Simulation summary

## Hg2Br3Cl (space group Pmc21)
r2SCAN+rVV10 results
density: 6.11 g/cm³
cohesive energy: 1.82 eV/atom

## As2 Ge1 Ni1 O6 (space group R3)
r2SCAN+rVV10 results
magnetic moment: 0.00 μB/atom

## zinc-blende CdTe (space group F-43m), +0.5% biaxial strain in the (001) plane
PBEsol results
volume: 34.5 Å³/atom
experiment: unstrained CdTe (F-43m): volume 34.01 Å³/atom (diffraction)

## O5 Si1 Ti2 (space group I41/amd), gap: HSE06, wavelength: 589, thickness: 500
r2SCAN with independent particles and HSE06's gap, at 589 nm results
refractive index at 589 nm, if that lies below the direct gap: 2.57
birefringence at 589 nm, if that lies below the direct gap: 0.415

## Al3 Fe1 Gd2 (space group R-3m)
r2SCAN results
largest atomic moment: 7.37 μB
magnetisation: 1.25 T
size of the spin polarisation at Fermi level: 43 %
lead of parallel spins over the best other order: -49 meV per magnetic atom

## As1 N1 V3 (space group Cmcm)
r2SCAN+rVV10 results
magnetic moment: 0.00 μB/atom

## F1 H2 O2 Sm1 (space group Pm)
vdW-DF-cx results
density: 5.56 g/cm³
energy above competing phases: -8 meV/atom

## Cs1 I3 Mn1 (space group P63/mmc)
PBE results
density: 4.47 g/cm³
energy above competing phases: 9 meV/atom
cohesive energy: 2.63 eV/atom

## GeSc2Se2Te2 (space group Imm2), (100) surface, 5.7 Å film
HSE03 results
calculated band gap: 1.13 eV

## NaMgN (space group P21/c)
a learned potential, on a structure that the potential relaxed and DFT didn't results
volume by a learned potential, on a structure that it relaxed and DFT didn't: 15.48 Å³ per atom
formation energy by a learned potential, on a structure that it relaxed and DFT didn't: -0.364 eV per atom
energy above rivals by a learned potential, on a structure that it relaxed and DFT didn't: 142 meV per atom

## As2 K2 Ni1 (space group Cmcm)
PBE results
density: 3.62 g/cm³
energy above competing phases: 167 meV/atom
cohesive energy: 2.75 eV/atom
states at Fermi level: 0.78 per eV per atom

## Ca2 Li1 O4 Y1 (space group Fmm2)
HSE06 results
calculated least direct gap: 5.77 eV

## Ba1 In4 La1 (space group Pmma)
r2SCAN results
volume: 30.5 Å³/atom

## LiBF4 (space group I41/amd)
r2SCAN results
density: 2.72 g/cm³
energy above competing phases: 36 meV/atom
cohesive energy: 5.02 eV/atom
experiment: LiBF4 (P3121): density 1.967 g/cm³

## Ag2 Au1 In1 (space group P-3m1)
PET-MAD-S 1.6 (machine-learned potential) results
remark: without LO-TO splitting
highest zone-center phonon: 165 cm-1

## Cl1 O5 Re1 Tc1 (space group P4/nmm)
r2SCAN+rVV10 results
density: 5.43 g/cm³
energy above competing phases: 69 meV/atom
cohesive energy: 5.29 eV/atom
states at Fermi level: 0.23 per eV per atom

## MoTiTe4 (space group P4/mmm)
WC results
density of states within about 0.2 eV of the Fermi level: 1.126 states/eV per atom
spin polarisation near the Fermi level: 3.62 %
largest spin moment on one atom: 1.273 μB

## c-Na3PSe4
HSE06 results
calculated least direct gap: 2.01 eV

## β-LiPb (space group Pm-3m)
PBEsol results
remark: without LO-TO splitting
highest zone-center phonon: 256 cm-1

## ordered Zr0.5Ti0.5Si2 (space group F222)
r2SCAN results
volume: 15.4 Å³/atom

## O4 Si1 Th1 (space group I41/amd)
r2SCAN+rVV10 results
formation energy: -3.67 eV/atom
experiment: formation enthalpy -2118 kJ/mol, or -3.658 eV per atom (by oxide melt solution calorimetry)

## 2H β-GaSe, two-dimensional (2D) nanosheet, N = 2 layers
PBE+D3(BJ) results
cleavage energy: 0.30 J/m2

## D022 TaAl3 (space group I4/mmm), P = 6 GPa
rev-vdW-DF2 results
calculated band gap: 0.00 eV
experiment: TaAl3 (I4/mmm) at ambient pressure: band gap 0 eV (metallic, no gap)

## Ce3 Nd2 O9 (space group I-4m2)
r2SCAN results
lattice thermal conductivity in its best direction at 300 K by the Boltzmann equation in r2SCAN: 7.23 W/(m K)
free path beyond which half of the heat is carried at 300 K by the Boltzmann equation in r2SCAN: 24.8 nm
mean lattice thermal conductivity with one isotope of each element at 300 K by the Boltzmann equation in r2SCAN: 6.10 W/(m K)
share of the heat-carrying phonons' scattering that is by four-phonon collisions at 300 K by the Boltzmann equation in r2SCAN: 5 %